Q: What unit cell volume has been measured for Tb3Cu4Ge4 (Immm, Z = 2, diffraction)?
A: 388.2 Å³.

Q: What unit cell volume has been measured for Ni5P4 (Ni5P4 type, P63mc, 36 atoms per cell, annealed at 810 C, with NiP2, XRD)?
A: 438.9 Å³.

Task: give the experimental result for Sm2Fe17N3 (rhombohedral, Th2Zn17 type, R-3m, hexagonal axes, 66 atoms per cell).
Answer: unit cell volume 834.3 Å³

Task: give the experimental result for RbTh2Se6 (Immm, Z = 2, single crystal, 173 K, single-crystal X-ray diffraction).
Answer: unit cell volume 532.2 Å³